When In1 P1 Pd6 Sr2 in Pmmn is calculated with r2SCAN, the Sr-site Vzz is 0.29 ×10²¹ V/m², the ηQ(Sr) is 0.69, the magnitude of CQ(Sr) is 2.14 MHz, the highest Sr NQR frequency is 0.343 MHz, the In-site Vzz is -25.0 ×10²¹ V/m² and the ηQ(In) is 0.01.
When Ba2 Cu1 N1 Rh1 in P4/mmm is calculated with r2SCAN+rVV10, the mean Bader charge on barium atoms is 1.21 e, the mean Bader charge on rhodium atoms is -0.29 e, the mean Bader charge on copper atoms is -0.84 e and the mean Bader charge on nitrogen atoms is -1.29 e.
When a-Hf0.95Si0.05O0.8N0.8 is calculated with r2SCAN+rVV10 (remark: a learned potential made the glass), the average Z*(Hf) is 4.91 e, the average Z*(N) is -3.33 e, the average Z*(O) is -2.73 e and the average Z*(Si) is 3.47 e.
When Ag4 S8 Sn1 Y3 in R-3m is calculated with r2SCAN, the mean Bader charge on silver atoms is 0.50 e, the mean Bader charge on yttrium atoms is 2.03 e, the mean Bader charge on tin atoms is 1.32 e and the mean Bader charge on sulfur atoms is -1.17 e.
We ran r2SCAN on Ca3Mg in P63/mmc and found that its ε″ (interband, 0.5 eV) is 100, its ε″ (interband, 0.75 eV) is 41, its ε″ (interband, 1 eV) is 22, its ε″ (interband, 1.25 eV) is 11, its ε″ (interband, 1.5 eV) is 6.9 and its ε″ (interband, 2 eV) is 3.8.
We ran r2SCAN+rVV10 with HSE06 band edges on an Al_Ge center in Ge1 Se4 Sr2 in Ama2 and found that its emission bandwidth at room temperature for electron capture by a center of charge 0 is 0.47 eV.
When P1 S3 Sc8 Te4 in R-3m is calculated with r2SCAN (remark: metallic, and in good metals electrons carry most of the heat), the bulk-to-shear modulus ratio is 1.61, the longitudinal acoustic velocity is 5.63 km s⁻¹, the transverse sound velocity is 3.28 km s⁻¹, the average sound velocity is 3.64 km s⁻¹, the characteristic Debye temperature Θ is 390 K and the minimum lattice thermal conductivity is 0.88 W/(m K).
We ran r2SCAN+SOC on Br1 Cl2 Li6 N1 in C2/m and found that its spin splitting of the valence band is 0.00 meV, its valence-band spin-splitting coefficient α is 0.00 eV Å, its spin splitting of the conduction band is 0.00 meV and its k-linear conduction-band spin-splitting coefficient is 0.00 eV Å.
We ran HSE06 on a v_N center in Al1 N1 in P4_2/mnm and found that its (2+/3+) defect level above the top of the valence band is 0.51 eV, its (2+/3+) defect level below the bottom of the conduction band is 4.69 eV, its (+/2+) defect level above the top of the valence band is 0.76 eV, its (+/2+) defect level below the bottom of the conduction band is 4.45 eV, its (0/+) defect level above the top of the valence band is 4.07 eV and its donor ionization energy (0/+) is 1.13 eV.
When Fe1 Pd1 S2 in P-6m2 (under uniaxial strain of -3% in the [0001] direction, other dimensions fixed) is calculated with HSE06, the density of states within about 0.2 eV of the Fermi energy is 0.314 states/eV per atom, the spin polarisation near the Fermi level is 34.17 % and the largest on-site spin moment is 2.619 Bohr magnetons.
We ran r2SCAN+rVV10 on a-SiO2–B2O3–P2O5 (72.6 mol% SiO2, 15.9 mol% B2O3, 11.5 mol% P2O5) (remark: a learned potential made the glass) and found that its clamped-ion relative permittivity is 2.17 and its relative permittivity εr (static) is 3.95.
We ran r2SCAN+rVV10 shifted to the HSE06 gap on C18H14N2O5 in Cmc2_1 and found that its direct absorption onset at α = 1 μm⁻¹ is 3.50 eV, its theoretical absorption threshold measured from the band-gap energy is 0.03 eV, its direct absorption onset at α = 10 μm⁻¹ is 3.54 eV, its linear absorption coefficient (direct transitions, 589 nm) is 0.00 per μm and its theoretical maximum power conversion efficiency of a 0.5 μm thick solar cell from direct absorption is 1.3 %.
When rock-salt ScSe is calculated with vdW-DF-cx, the volume is 19.9 Å³ per atom. In experiments on it, the volume is 20.09 Å³/atom (diffraction).
When La1 N3 V1 in P1 is calculated with r2SCAN, the conduction-band effective mass at 28° from [110] is 1.3 mₑ, the electron effective mass in a direction tilted 8 degrees from the c axis is 1.9 mₑ and the conduction-band effective mass at 24° from [1−10] is 4.0 mₑ.
We ran r2SCAN on Al1 Ba1 F1 Ge1 in P4/nmm and found that its bandwidth of hyperbolic dispersion is 0.15 eV and its average interband ε₂ between 800 and 2500 nm is 2.1.
We ran r2SCAN+U on Co1 Fe1 Mg14 O16 in P4/mmm and found that its rms thermal displacement of O atoms parallel to c at 298 K is 0.064 Å and its O RMS displacement ⊥ c at 298 K is 0.064 Å.
When Hg2 Pb1 S3 in Cc (lattice fixed to that of CdHg2S3) is calculated with r2SCAN0, the energy at which optical absorption first reaches 10 per micrometre is 3.408 eV, the optical reflectance for 589 nm light is 22.53 %, the index of refraction at 589 nm is 2.807, the extinction coefficient at 589 nm is 0.000, the index of refraction at 193 nm is 2.181 and the extinction coefficient at 193 nm is 2.348.
We ran r2SCAN+rVV10 on Bi2 Cl9 Cs1 Tl2 in P-3m1 and found that its enthalpy of formation is -1.40 eV atom⁻¹.
When CuSe3Br in Pmna is calculated with PBEsol, the polycrystalline shear modulus G is 11.2 GPa, the polycrystalline Young's modulus E is 28.4 GPa, the orientation-averaged Poisson's ratio is 0.272, the elastic stiffness constant C11 is 74.8 GPa, the elastic stiffness constant C12 is 10.4 GPa and the elastic stiffness constant C13 is 21.3 GPa.
We ran r2SCAN on Fe3 Pd12 Zn1 in P4/mmm and found that its bare plasma frequency ωpl is 4.65 eV, its Fermi-surface rms average of vF is 4.32 ×10⁵ m/s, its ρ0 × λ is 13.1 ×10⁻¹⁶ Ω m², its minimum unscreened plasma frequency is 4.53 eV, its maximum Drude plasma frequency is 4.70 eV and its ρλ product along the best axis is 12.3 ×10⁻¹⁶ Ω m².
We ran HSE06 on Ce1 K1 O4 Ti1 in P4/nmm and found that its largest absolute integrated magnetization in any Ce atomic sphere is 0.93 Bohr magnetons.
We ran r2SCAN+SOC on holes in Ho3AlC in Pm-3m (remark: The undoped crystal's own electrons and holes change the coefficient by 10 μV/K or more up to 10²⁰ per cm³ at 300 K, up to 10²¹ at 600 K and up to 10²¹ at 900 K, and the second set's often at heavier doping and lower temperature too. Those values, of which some even have their sign reversed, hang on the overlap, and on giving electrons and holes the same relaxation time. r2SCAN can close a real gap. In the DFT code and without spin-orbit coupling, HSE06 gives these bands no gap) and found that its (S²σ/τ)_max at room temperature is 8.0 ×10¹⁰ W/(m K² s), its (S²σ/τ)_max at T = 600 K is 21 ×10¹⁰ W/(m K² s) and its (S²σ/τ)_max at T = 900 K is 21 ×10¹⁰ W/(m K² s).
When ZnTi6N4 in Cmcm is calculated with linear response in r2SCAN, the λep is 0.40.
When H6 Ir1 K1 Sr1 in F-43m is calculated with LDA, the lowest zone-center optical phonon frequency (negative if imaginary) is 118.6 cm^-1.
We ran GW (G0W0@r2SCAN) on Hf3 O8 Sn1 in P2 and found that its theoretical minimum direct band gap is 6.19 eV, its QP renormalization factor Z_VBM is 0.77, its Z factor at the conduction band edge is 0.83, its bandgap calculated with spin–orbit coupling (SOC) is 6.05 eV and its theoretical SOC-corrected minimum direct gap is 6.18 eV.
When Al1 B2 Ga1 Ta4 in P-6m2 is calculated with r2SCAN, the average interband ε₂ between 800 and 2500 nm is 25.
We ran HSE06 on K3 Na1 Se8 Sn3 in P4/nbm and found that its theoretical band gap is 2.48 eV. In the lab, K3 Na1 Se8 Sn3 (tetragonal) shows a band gap of 2.2 eV.
We ran r2SCAN+rVV10 on RbLiTlI3 in P21/m and found that its E_above_hull is 35 meV atom⁻¹, its cohesive energy per atom is 2.77 eV atom⁻¹, its ρ_calc is 4.61 g/cm3 and its ΔHf (incl. SOC) is -1.201 eV atom⁻¹.
We ran r2SCAN on Dy2 O2 Te1 in I4/mmm and found that its bulk modulus B is 89 GPa.
We ran r2SCAN on Ir1 Sn2 in Fm-3m and found that its bulk modulus B is 129 GPa.
When Ga1 Gd4 S9 Sb1 in Aea2 (geometry: r2SCAN) is calculated with B3LYP, the theoretical band gap is 3.53 eV. As measured, it has a band gap of 2.41 eV (orthorhombic).
We ran r2SCAN on Ni2 Sn2 Y1 in P4/nmm and found that its Y 4d partial density of states at the Fermi level per eV per Y atom is 0.65, its Ni 3d partial density of states at the Fermi level per eV per Ni atom is 0.50, its Sn 5s partial density of states at the Fermi level per eV per Sn atom is 0.028 and its Sn 5p partial density of states at the Fermi level per eV per Sn atom is 0.30.